We ran r2SCAN+rVV10 on BaLaAgSe3 [Cmcm] and found that its principal EFG component Vzz at the La site is 3.12 ×10²¹ V/m², its η of the EFG at La is 0.24, its magnitude of CQ(La) is 15.5 MHz and its highest zero-field quadrupole resonance frequency of the La nuclei is 3.31 MHz.
We ran DFT (r2SCAN) on Pd2MnSi (palladium manganese silicide) [Cmcm] and found that its principal EFG component Vzz at the Pd site is 3.89 ×10²¹ V/m², its η of the EFG at Pd is 0.44, its magnitude of CQ(Pd) is 62.1 MHz, its highest zero-field quadrupole resonance frequency of the Pd nuclei is 18.0 MHz, its principal EFG component Vzz at the Mn site is 2.49 ×10²¹ V/m² and its η of the EFG at Mn is 0.18.
We ran MACE-MPA-0 (machine-learned potential) on CuCdAlS3 (copper cadmium aluminum sulfide) [Cm] and found that its incompressibility is 63 GPa.
We ran DFT (r2SCAN) on the Zr-Ir-Co-Al compound ZrIrCoAl [F-43m] and found that its average volume per atom is 15 Å^3/atom.
When a bilayer with TiNBr on top of WSi2N4 is calculated with r2SCAN+rVV10 with HSE06 band edges (remark: unreliable, as it has next to no gap), the conduction band lineup (TiNBr measured from WSi2N4) is -1.95 eV.
When Cs3Sb2I6Br3 [P-3m1] is calculated with r2SCAN+rVV10, the distance to the convex hull is 4 meV/atom, the cohesive energy per atom is 2.64 eV per atom, the mass per unit volume is 4.63 g/cm^3 and the DFT+SOC formation energy is -1.124 eV per atom.
We ran DFT (r2SCAN) on the Ag-Zn-Al compound AgZn2Al [Pmm2] and found that its reflectivity at 450 nm is 80 %, its reflectivity at 550 nm is 79 %, its reflectivity at 633 nm is 78 % and its reflectivity at 650 nm is 78 %.
When Na5V3Cl12 [P-62m] is calculated with hybrid DFT (HSE06), the largest absolute integrated magnetization in any V atomic sphere is 2.27 μB.
We ran r2SCAN+rVV10 and r2SCAN on struvite-(K) (KMgPO4·6H2O) and found that its phonon frequency ω of the mode with the highest Raman intensity is 3297 cm^-1, its percentage share of the strongest Raman line in the spectrum's area is 28, its Raman scattering efficiency of the most intense mode is 66 ×10⁻⁹ per cm per sr, its summed Raman efficiency ΣS_i (all peaks) is 240 ×10⁻⁹ per cm per sr and its isotropic average of the electronic dielectric tensor is 2.23.
When Ge3Si5C8 [P3m1] is calculated with DFT (r2SCAN), the heat of formation is -0.1 eV per atom.
We ran DFT (r2SCAN) on diamond cubic Si [Fd-3m] and found that its incompressibility is 97 GPa. When Si (Fd-3m) is measured, the bulk modulus is 99 GPa (experimental reference value).
When Sr2CN2F2 [P-3m1] (-0.5% uniaxial strain along [1-100]) is calculated with HSE06+BSE, the exciton binding energy (lowest direct state) is 1.328 eV and the real part of the complex refractive index at 589 nm with excitonic effects is 1.678.
When double perovskite Ba2ErRuO6 is calculated with DFT (r2SCAN), the incompressibility is 154 GPa.
We ran DFT (r2SCAN) on Y2ScZrN4 [P2/m] and found that its heat of formation is -2.0 eV per atom.
We ran DFT (r2SCAN) on silicon-carbon-nitrogen glass (45 at.% Si, 16 at.% C and 39 at.% N, ρ = 2.666 g/cm³) (remark: a learned potential made the glass) and found that its static dielectric constant ε0 is 9.371.
When the Sr-La-Co compound SrLa2Co [R-3m] is calculated with DFT (r2SCAN), the G is 7.1 GPa, the E-modulus is 19.2 GPa, the lateral contraction ratio ν is 0.35, the mass per unit volume is 4.74 g/cm^3, the B is 20.9 GPa and the universal anisotropy index A^U is 1.8.
We ran r2SCAN shifted to the HSE06 gap on Hg4OF6 [P63mc] and found that its computed absorption onset relative to the band gap is 0.02 eV, its direct absorption onset at α = 10 μm⁻¹ is 3.65 eV, its direct absorption coefficient at 589 nm is 3.0 per μm and its limiting efficiency of a 0.5-micrometre-thick solar cell based on the direct absorption spectrum is 25.5 %.
We ran r2SCAN+rVV10 on YAsSe4 [P-1] and found that its C24 is -3.3 GPa, its C25 is 0.0 GPa, its C26 is 2.5 GPa, its C34 is 4.3 GPa, its C35 is -0.4 GPa and its C36 is 0.9 GPa.
When calcium aluminum silicon nitride [Cc] (on the r2SCAN structure) is calculated with r2SCAN with independent particles and HSE06's gap, where absorption reaches 1 per μm, the computed optical bandgap (Eg^opt) is 5.27 eV. Measurements on CaAlSiN3 (alloy, Cmc21) find a band gap of 5.0 eV.
We ran r2SCAN shifted to the HSE06 gap on erbium oxyselenide [P-3m1] and found that its ordinary refractive index at 589 nm is 2.30 and its real part of the refractive index for E ∥ c at 589 nm is 2.33.
When Mg3PtGa3Si2 [P-62m] is calculated with DFT (r2SCAN), the DOS at the Fermi level (SOC included) is 0.17 per eV per atom.
When Ce2Os2Si2C [C2/m] is calculated with DFT (r2SCAN), the average volume per atom is 18 Å^3/atom.
When CuZn(110)/polar orthorhombic hafnia-structured HfO2(100) is calculated with r2SCAN+rVV10 (remark: this method failed a lab check: a work of adhesion's change between two substrates), the work of interfacial separation per unit area is 0.920 J m⁻², the min(W_sep, 2γ_metal) is 0.923 J m⁻² and the θc is 115 degrees.
We ran hybrid DFT (HSE06) on KAgHfS3 (potassium silver hafnium sulfide) [P21/m] and found that its computed energy gap is 1.8 eV.
We ran DFT (r2SCAN) on the (103) surface of RhZn5 [Immm] (ending in RhZn5 over RhZn5) and found that its vacuum work function is 4.6 eV.
When the Ti-Ta-W compound Ti2TaW5 [C2/m] (+4.5% biaxial strain in the (001) plane, other dimensions held) is calculated with DFT-PBEsol, the lowest q = 0 optical phonon frequency ν_opt (minus sign if imaginary) is 109.3 cm^-1.
We ran DFT (r2SCAN) on calcium selenate [Cmce] (at 600 K) and found that its phonon frequency at which cumulative κ_lat reaches 50% of the total is 60 cm^-1 and its phonon frequency at which cumulative κ_lat reaches 90% of the total is 190 cm^-1.
When Rb3ZnH5 (rubidium zinc hydride) [I4/mcm] is calculated with DFT (r2SCAN), the first-order pressure coefficient of the electronic gap is -51.4 meV/GPa, the computed volume deformation potential of the band gap aV is 0.80 eV, the computed aV (lowest direct gap) is 0.68 eV and the B is 15.7 GPa.
We ran r2SCAN+rVV10 on a (10-1)-oriented surface of Ba4Ge2Te5Se3 [P1] and found that its surface formation energy is 0.4 J m⁻².
When NiSi(001)/Si(001) junction with Pd replacing Ni at the interface (1.12×10¹⁴ per cm²) is calculated with hybrid DFT (HSE06) (remark: an idealized interface; the same calculation in r2SCAN failed its lab check), the electron Schottky barrier height is 0.88 eV and the hole barrier height is 0.27 eV.
When the Ca-Pd-In compound CaPdIn4 [Pmma] is calculated with DFT (r2SCAN), the 4d orbital population per Pd atom (occupied states) is 9.3, the occupied Pd 4d band center relative to the Fermi level is -3.77 eV, the 5s orbital population per In atom (occupied states) is 1.2, the occupied In 5s band center relative to the Fermi level is -5.76 eV, the 5p orbital population per In atom (occupied states) is 2.2 and the occupied In 5p band center relative to the Fermi level is -3.32 eV.
When the Ba-Pt-Cu-Ga compound BaPtCuGa [R3m] is calculated with DFT (r2SCAN), the barium 5d density of states at the Fermi energy per eV per barium atom is 0.55, the platinum 5d density of states at the Fermi energy per eV per platinum atom is 0.29, the copper 3d density of states at the Fermi energy per eV per copper atom is 0.12, the gallium 4s density of states at the Fermi energy per eV per gallium atom is 0.046 and the gallium 4p density of states at the Fermi energy per eV per gallium atom is 0.78.